formula  symmetry  method  result  experiment
Al1 Cs3 Te3  #14  r2SCAN+rVV10  shear modulus G 6 GPa; Young's modulus (Y) 15 GPa  -
krutaite (CuSe2)  -  r2SCAN+rVV10  shear modulus G 32 GPa; Young's modulus (Y) 84 GPa  -
Ta3NbC2As2  P3m1  r²SCAN  shear modulus G 136 GPa; Young's modulus (Y) 341 GPa; Poisson's ratio σ 0.25; calculated density 11.8 g/cm^3; bulk modulus 227 GPa; universal anisotropy 0.29  -
Ge4 Ir1 Pt3 Sc2  #115  r²SCAN  shear modulus G 41.9 GPa; Young's modulus (Y) 116 GPa; Poisson's ratio σ 0.38; calculated density 11.1 g/cm^3; bulk modulus 158 GPa; universal anisotropy 1.0  -
Be1 Na2 O2  #122  r²SCAN  shear modulus G 35 GPa; Young's modulus (Y) 95 GPa  -
Al1 Co1 Mn2  #216  r²SCAN  shear modulus G 93 GPa; Young's modulus (Y) 216 GPa  -
Sc3Pd4Ge2Si2  Immm  r²SCAN  shear modulus G 72.9 GPa; Young's modulus (Y) 186 GPa; Poisson's ratio σ 0.28; calculated density 6.95 g/cm^3; bulk modulus 141 GPa; universal anisotropy 0.09  -
As1 S3 Sr1  #14  r2SCAN+rVV10  shear modulus G 16.8 GPa; Young's modulus (Y) 43.1 GPa; Poisson's ratio σ 0.28; calculated density 3.45 g/cm^3; bulk modulus 33.1 GPa; universal anisotropy 0.46  -
LaSb  P4/mmm  r2SCAN+rVV10  shear modulus G 14.9 GPa; Young's modulus (Y) 41.4 GPa; Poisson's ratio σ 0.39; calculated density 7.22 g/cm^3; bulk modulus 62.6 GPa; universal anisotropy 28  LaSb (Fm-3m): bulk modulus = 71.5 GPa (powder, high-pressure X-ray diffraction)
F12 Ta2 V1  #2  r2SCAN+U+rVV10  shear modulus G 16.2 GPa; Young's modulus (Y) 39.3 GPa; Poisson's ratio σ 0.22; calculated density 5.30 g/cm^3; bulk modulus 22.4 GPa; universal anisotropy 0.73  -
hexagonal NbB2  -  r²SCAN  shear modulus G 212 GPa; Young's modulus (Y) 514 GPa  Young's modulus = 630 GPa
Hg1 In4 Te3  #215  r2SCAN+rVV10  shear modulus G 6 GPa; Young's modulus (Y) 18 GPa  -
Co2 Cr1 Te6  #146  r²SCAN  shear modulus G 25.3 GPa; Young's modulus (Y) 65.9 GPa; Poisson's ratio σ 0.31; calculated density 7.40 g/cm^3; bulk modulus 55.7 GPa  -
Ca3 Y1 Zn4  #123  r²SCAN  shear modulus G 28.7 GPa; Young's modulus (Y) 70.2 GPa; Poisson's ratio σ 0.22; calculated density 4.08 g/cm^3; bulk modulus 42.1 GPa; universal anisotropy 0.51  -
Cu2 La4 N1  #12  r²SCAN  shear modulus G 18.9 GPa; Young's modulus (Y) 50.6 GPa; Poisson's ratio σ 0.34; calculated density 6.62 g/cm^3; bulk modulus 51.9 GPa; universal anisotropy 0.42  -
Co4 Pd1 Se8  #216  r²SCAN  shear modulus G 23.0 GPa; Young's modulus (Y) 62.5 GPa; Poisson's ratio σ 0.36; calculated density 6.52 g/cm^3; bulk modulus 74.9 GPa; universal anisotropy 0.97  -